When Y3ScS4 (Cmmm) is calculated with DFT-r2SCAN, the modulus of elasticity in shear is 50.1 GPa, the Young's modulus of elasticity is 129 GPa, the Poisson ratio is 0.29, the ρ_calc is 4.50 g/cc, the inverse volume compressibility is 101 GPa and the universal elastic anisotropy (AU) is 2.4. In experiments on ZnS (F-43m), the shear modulus is 30.9 GPa (isotropic average of measured elastic constants) and the Poisson's ratio is 0.28 (multispectral grade). In experiments on ZnS (cubic, F-43m), the bulk modulus is 78 GPa (293 K, polycrystal average from single-crystal data). In experiments on ZnS (phase not stated), the Young's modulus is 75 GPa (CVD material) and the density is 4100 kg/m³ (Ag-activated scintillator). When zinc(II) sulfide (#186) is calculated with DFT-r2SCAN, the modulus of elasticity in shear is 35.8 GPa, the Young's modulus of elasticity is 93.1 GPa, the Poisson ratio is 0.30, the ρ_calc is 4.13 g/cc, the inverse volume compressibility is 78.5 GPa and the universal elastic anisotropy (AU) is 0.16. We ran DFT-r2SCAN on Hf8Ba7KN16 (#99) and found that its modulus of elasticity in shear is 41 GPa and its Young's modulus of elasticity is 109 GPa. We ran r²SCAN+U on NaZr2TiF11 (C2/m) and found that its modulus of elasticity in shear is 26.0 GPa, its Young's modulus of elasticity is 69.2 GPa, its Poisson ratio is 0.33, its ρ_calc is 3.46 g/cc, its inverse volume compressibility is 65.4 GPa and its universal elastic anisotropy (AU) is 6.6. When Sr2Ba2P2O (#139) is calculated with r²SCAN+rVV10, the modulus of elasticity in shear is 32.2 GPa, the Young's modulus of elasticity is 80.0 GPa, the Poisson ratio is 0.24, the ρ_calc is 4.45 g/cc, the inverse volume compressibility is 51.8 GPa and the universal elastic anisotropy (AU) is 0.39. When AgPt3Ca4 (#166) is calculated with DFT-r2SCAN, the modulus of elasticity in shear is 29.7 GPa, the Young's modulus of elasticity is 77.8 GPa, the Poisson ratio is 0.31, the ρ_calc is 8.17 g/cc, the inverse volume compressibility is 68.3 GPa and the universal elastic anisotropy (AU) is 0.06. We ran DFT-r2SCAN on MgIrZn2 (I4/mmm) and found that its modulus of elasticity in shear is 53.7 GPa, its Young's modulus of elasticity is 143 GPa, its Poisson ratio is 0.33, its ρ_calc is 10.1 g/cc, its inverse volume compressibility is 137 GPa and its universal elastic anisotropy (AU) is 2.2. When MnCeCsCl7 (#131) is calculated with r²SCAN+U, the modulus of elasticity in shear is 9 GPa and the Young's modulus of elasticity is 22 GPa. When Cu2ZrSc (#6) is calculated with DFT-r2SCAN, the modulus of elasticity in shear is 38.2 GPa, the Young's modulus of elasticity is 102 GPa, the Poisson ratio is 0.33, the ρ_calc is 6.30 g/cc, the inverse volume compressibility is 98.0 GPa and the universal elastic anisotropy (AU) is 2.6. When SnAlLa (#156) is calculated with DFT-r2SCAN, the modulus of elasticity in shear is 40.4 GPa, the Young's modulus of elasticity is 98.8 GPa, the Poisson ratio is 0.22, the ρ_calc is 5.79 g/cc, the inverse volume compressibility is 54.9 GPa and the universal elastic anisotropy (AU) is 1.2. We ran DFT-r2SCAN on InKAs2O7 (#2) and found that its modulus of elasticity in shear is 25.2 GPa, its Young's modulus of elasticity is 62.0 GPa, its Poisson ratio is 0.23, its ρ_calc is 4.13 g/cc, its inverse volume compressibility is 37.9 GPa and its universal elastic anisotropy (AU) is 0.78. We ran r²SCAN+rVV10 on NiTlCs2Cl6 (#123) and found that its modulus of elasticity in shear is 18 GPa and its Young's modulus of elasticity is 47 GPa. When SnLa2Sb (#63) is calculated with r²SCAN+rVV10, the modulus of elasticity in shear is 30 GPa and the Young's modulus of elasticity is 77 GPa. When PdTaB (#63) is calculated with DFT-r2SCAN, the modulus of elasticity in shear is 133 GPa, the Young's modulus of elasticity is 340 GPa, the Poisson ratio is 0.28, the ρ_calc is 13.3 g/cc, the inverse volume compressibility is 257 GPa and the universal elastic anisotropy (AU) is 0.91. We ran r²SCAN+rVV10 on La4PTeS2 (#10) and found that its modulus of elasticity in shear is 41.2 GPa, its Young's modulus of elasticity is 105 GPa, its Poisson ratio is 0.27, its ρ_calc is 5.79 g/cc, its inverse volume compressibility is 75.9 GPa and its universal elastic anisotropy (AU) is 1.8. We ran r²SCAN+rVV10 on In2NiTe4 (#1) and found that its modulus of elasticity in shear is 14.4 GPa, its Young's modulus of elasticity is 37.5 GPa, its Poisson ratio is 0.30, its ρ_calc is 5.91 g/cc, its inverse volume compressibility is 31.1 GPa and its universal elastic anisotropy (AU) is 1.1. When AlInZrSc (#99) is calculated with DFT-r2SCAN, the modulus of elasticity in shear is 44.9 GPa, the Young's modulus of elasticity is 115 GPa, the Poisson ratio is 0.28, the ρ_calc is 5.59 g/cc, the inverse volume compressibility is 88.3 GPa and the universal elastic anisotropy (AU) is 1.1. We ran DFT-r2SCAN on Ca3O12Se3 (#1) and found that its modulus of elasticity in shear is 21 GPa and its Young's modulus of elasticity is 52 GPa. When AlGa2InS6 (#15) is calculated with DFT-r2SCAN, the modulus of elasticity in shear is 35.3 GPa, the Young's modulus of elasticity is 91.7 GPa, the Poisson ratio is 0.30, the ρ_calc is 3.86 g/cc, the inverse volume compressibility is 75.3 GPa and the universal elastic anisotropy (AU) is 1.2. When N2O7S3F6 (#1) is calculated with r²SCAN+rVV10, the modulus of elasticity in shear is 6 GPa and the Young's modulus of elasticity is 15 GPa. When rock-salt HoSe (Fm-3m) is calculated with DFT-r2SCAN, the modulus of elasticity in shear is 35.7 GPa, the Young's modulus of elasticity is 94.7 GPa, the Poisson ratio is 0.33, the ρ_calc is 8.74 g/cc, the inverse volume compressibility is 90.7 GPa and the universal elastic anisotropy (AU) is 5.9. We ran r²SCAN+rVV10 on ordered WTe0.5S1.5 (#187) and found that its modulus of elasticity in shear is 39.5 GPa, its Young's modulus of elasticity is 96.1 GPa, its Poisson ratio is 0.22, its ρ_calc is 8.28 g/cc, its inverse volume compressibility is 40.6 GPa and its universal elastic anisotropy (AU) is 5.3. When AuScAs2O7 (C2) is calculated with DFT-r2SCAN, the modulus of elasticity in shear is 40.4 GPa, the Young's modulus of elasticity is 106 GPa, the Poisson ratio is 0.31, the ρ_calc is 5.72 g/cc, the inverse volume compressibility is 90.6 GPa and the universal elastic anisotropy (AU) is 1.2. When GdTaO4 (Cmc21) is calculated with DFT-r2SCAN, the modulus of elasticity in shear is 72.6 GPa, the Young's modulus of elasticity is 181 GPa, the Poisson ratio is 0.25, the ρ_calc is 8.42 g/cc, the inverse volume compressibility is 103 GPa and the universal elastic anisotropy (AU) is 0.90. When ordered In0.5Ga1.5O3 (#8) is calculated with DFT-r2SCAN, the modulus of elasticity in shear is 66 GPa and the Young's modulus of elasticity is 175 GPa. When LiC5O4NH8 (P1) is calculated with r²SCAN+D4, the modulus of elasticity in shear is 14 GPa and the Young's modulus of elasticity is 38 GPa. When VLaBa2O6 (#225) is calculated with DFT-r2SCAN, the modulus of elasticity in shear is 51.3 GPa, the Young's modulus of elasticity is 137 GPa, the Poisson ratio is 0.33, the ρ_calc is 6.11 g/cc, the inverse volume compressibility is 138 GPa and the universal elastic anisotropy (AU) is 1.2. When Zr2HfScN (#123) is calculated with DFT-r2SCAN, the modulus of elasticity in shear is 70.0 GPa, the Young's modulus of elasticity is 178 GPa, the Poisson ratio is 0.27, the ρ_calc is 7.40 g/cc, the inverse volume compressibility is 130 GPa and the universal elastic anisotropy (AU) is 0.24. When Ga5FeZr (#123) is calculated with DFT-r2SCAN, the modulus of elasticity in shear is 60.7 GPa, the Young's modulus of elasticity is 153 GPa, the Poisson ratio is 0.26, the ρ_calc is 7.28 g/cc, the inverse volume compressibility is 106 GPa and the universal elastic anisotropy (AU) is 0.12. In the lab, YH2 (Fm-3m) shows a shear modulus of 56.6 GPa (polycrystal, resonant ultrasound spectroscopy), a Young's modulus of 139 GPa (polycrystal, resonant ultrasound spectroscopy), a density of 4.29 g/cm³ (fcc) and a bulk modulus of 85.34 GPa (polycrystal, resonant ultrasound spectroscopy). We ran DFT-r2SCAN on δ-YH2 (Fm-3m) and found that its modulus of elasticity in shear is 58.3 GPa, its Young's modulus of elasticity is 142 GPa, its Poisson ratio is 0.22, its ρ_calc is 4.29 g/cc, its inverse volume compressibility is 85.2 GPa and its universal elastic anisotropy (AU) is 0.48. Experimentally, BeO (P42/mnm) has a density of 2.69 g/cm³ (beta, tetragonal). Experimentally, BeO (P63mc) has a shear modulus of 143 GPa (density 2.84 g/cm3, not fully dense), a Young's modulus of 310 GPa (ceramic, 98% BeO), a Poisson's ratio of 0.26 (ceramic, 99.5% BeO) and a bulk modulus of 214 GPa (ultrasonics). We ran DFT-r2SCAN on beta-beryllia and found that its modulus of elasticity in shear is 140 GPa, its Young's modulus of elasticity is 344 GPa, its Poisson ratio is 0.23, its ρ_calc is 2.92 g/cc, its inverse volume compressibility is 211 GPa and its universal elastic anisotropy (AU) is 0.14. When Al5Co6V (#65) is calculated with DFT-r2SCAN, the modulus of elasticity in shear is 124 GPa, the Young's modulus of elasticity is 304 GPa, the Poisson ratio is 0.22, the ρ_calc is 6.48 g/cc, the inverse volume compressibility is 183 GPa and the universal elastic anisotropy (AU) is 0.28.